First-principles data

r2SCAN+rVV10 predicts that monoclinic NbTaSiTe4 in P21/c has a volume of 26 Å³ per atom.
r2SCAN meta-GGA gives pyrochlore Hf2Y2O7 a volume of 13 Å³ per atom.
vdW-DF-cx gives brownmillerite-type Co2Sr2O5 in Ima2 a volume of 13 Å³ per atom. As measured, it has a volume of 13.36 Å³/atom (diffraction).
DFT (PBEsol) gives tetragonal Ga4NPAs2 in P-42m a volume of 19 Å³ per atom.
r2SCAN meta-GGA gives CsSbSe2 in R3m a volume of 33 Å³ per atom. In the lab, CsSbSe2 (P21/c) shows a volume of 35.65 Å³/atom (diffraction).
HSE06+D3 predicts that monoclinic C3H9ClPb in P21/m (under 4 GPa pressure) has a volume of 9 Å³ per atom.
PET-MAD-S 1.6 (machine-learned potential) gives tetragonal Ag2Na2Cl3Br in P4/mmm a volume of 23 Å³ per atom.
rev-vdW-DF2 gives trigonal PdGe2Te2I2Br2 in P-3m1 a volume of 30 Å³ per atom.
r2SCAN+rVV10 predicts that tetragonal Ni11Ge2Te4 in P4mm has a volume of 15 Å³ per atom.
PET-OMat-S (machine-learned potential) gives monoclinic RhCo3As4 in Pm a volume of 14 Å³ per atom.
r2SCAN meta-GGA predicts that Y2HfN in Immm has a volume of 22 Å³ per atom.
DFT-LDA gives hexagonal MoSe3 in P6322 a volume of 22 Å³ per atom.
WC gives cubic GaCuYCa in F-43m a volume of 21 Å³ per atom.
DFT (PBEsol) predicts that rhombohedral PtW3Hf2 in R-3m has a volume of 18 Å³ per atom.
r2SCAN+U gives tetragonal MoSn3Ba4O12 in I4/mmm a volume of 14 Å³ per atom.
r2SCAN meta-GGA gives MgPd7As2 in I4/mmm a volume of 16 Å³ per atom.
r2SCAN+U predicts that cubic PuNiRa2O6 in Fm-3m has a volume of 15 Å³ per atom.
r2SCAN meta-GGA predicts that orthorhombic ScYS in Pmmn has a volume of 23 Å³ per atom.
rVV10 predicts that monoclinic C6N6S3 in P21 has a volume of 16 Å³ per atom. Experimentally, C6N6S3 (Pbca) has a volume of 18.88 Å³/atom (diffraction).
r2SCAN meta-GGA predicts that trigonal Al2In4PSb5 in P3m1 (ε_biax = +1.5% in the (0001) plane) has a volume of 32 Å³ per atom.
r2SCAN+rVV10 gives hexagonal AuAc3SiS7 in P63 a volume of 25 Å³ per atom.
r2SCAN meta-GGA predicts that orthorhombic BaCO3 in Cmcm has a volume of 14 Å³ per atom. Experimentally, BaCO3 (Pnma) has a volume of 15.19 Å³/atom (diffraction).
r2SCAN meta-GGA predicts that BaSnF6 in R-3m (-2% uniaxial strain along [11-20]) has a volume of 15 Å³ per atom.
DFT (PBEsol) predicts that tetragonal In2AuPtLa in P4/nmm has a volume of 23 Å³ per atom.